[DFT-HSE06] non-crystalline LaSiO (atomic ratio La:Si:O = 18.2:18.2:63.6), Sn_Si, ⟨…⟩ over sites (remark: this method failed its lab check; a learned potential made the glass): (-/0) acceptor level above the valence band = 3.88 eV, (-/0) acceptor level below the conduction band = 1.95 eV, (2-/-) double acceptor level above the valence band = 2.97 eV, (2-/-) double acceptor level below the conduction band = 2.87 eV, (2-/0) transition level above the valence band = 3.42 eV, (2-/0) transition level below the conduction band = 2.41 eV
[r2SCAN+rVV10] Rb3ScBi2 (Ibam): rubidium 4p occupation number per atom = 6.0, mean energy of the filled rubidium 4p states measured from the valence band edge = -12.33 eV, scandium 3d occupation number per atom = 1.6, mean energy of the filled scandium 3d states measured from the valence band edge = -1.05 eV, bismuth 6s occupation number per atom = 1.8, mean energy of the filled bismuth 6s states measured from the valence band edge = -9.71 eV
[DFT-r2SCAN] Ba4Ir2Ga3 (C2/m): d ln M/d ln V = -1.09, bulk modulus (K) = 35.6 GPa
[DFT-r2SCAN] SrRhPdSb2 (P4/nmm): modulus of the Rh atomic spin moment with SO coupling = 0.37 μB
[r2SCAN+U] Mn3In2Sb3O14 (C2/m): manganese 3d occupation number per atom = 5.0, mean energy of the filled manganese 3d states measured from the valence band edge = -3.10 eV, indium 5s occupation number per atom = 0.6, mean energy of the filled indium 5s states measured from the valence band edge = -5.87 eV, indium 5p occupation number per atom = 0.7, mean energy of the filled indium 5p states measured from the valence band edge = -4.36 eV
[DFT-HSE06] P_Si at the A-type NiSi2/Si(111) interface, 1.95×10¹⁴/cm² (remark: a lone dopant may differ; an idealized interface; the same calculation in r2SCAN failed its lab check): n-type SBH = 0.05 eV, p-type SBH = 1.10 eV
[DFT-r2SCAN] TiCu2 (Fd-3m): volume per atom = 13.5 Å³ per atom
[DFT-r2SCAN] Sr2YOsO6 (P4/mnc): density = 6.61 g/cm^3, E_compound − E_competing phases = 15 meV atom⁻¹, crystal binding energy relative to isolated atoms = 6.03 eV atom⁻¹
[PET-OMat-S (machine-learned potential)] alpha-PbO2-type SnO2 (Pbcn): volume per atom = 12.4 Å³ per atom; vs experimental value: SnO2 (P42/mnm): volume 11.92 Å³/atom (diffraction)
[r2SCAN with HSE06 band edges] CaGa2As2 (R-3m), Ge on As's site, in the growth that favours it most (remark: Its formation energy is below zero at every Fermi level, so either the crystal takes up this defect in bulk, or a competing phase that would limit it isn't listed): ΔH_f (E_F = E_VBM + E_g/2) = -0.38 eV
[DFT-r2SCAN] Ca3Si4 (Immm): CIE L* = 59, a* value = 3, b* (CIELAB color) = -12, colour coordinate C* (CIELAB) = 13
[MACE-MPA-0 (machine-learned potential)] Sc2ZrAlN (P4/mmm) (remark: without LO-TO splitting): highest phonon wavenumber at q = 0 (without LO–TO splitting) = 413 1/cm
[r2SCAN+rVV10] Cs3P2(111) surface (C2/c): E_vac − E_F = 1.00 eV
[r2SCAN+D3(BJ)] BeMg3O4 (I-42m): electron band mass = 0.38 m0
[DFT-r2SCAN] SrMnPtO6 (P312): E above hull = 73 meV atom⁻¹, crystal binding energy relative to isolated atoms = 4.68 eV atom⁻¹, density = 6.01 g/cm^3, E_form (SOC) = -1.614 eV atom⁻¹
[r2SCAN + spin-orbit coupling] ordered Hf0.875Zr0.125O2 (P1), electron transport: thermopower S with 1e+18 carriers/cm³ at 900 K = -796 μV K⁻¹, thermopower S with 1e+19 carriers/cm³ at 900 K = -597 μV K⁻¹, thermopower S with 1e+20 carriers/cm³ at 900 K = -399 μV K⁻¹, thermopower S with 1e+21 carriers/cm³ at 900 K = -203 μV K⁻¹